Simulation summary

Sn<sub>2</sub>V (Fddd, no. 70) | DFT-r2SCAN | V/N 20.1 Å^3/atom; vs observed: volume 20.24 Å³/atom (diffraction)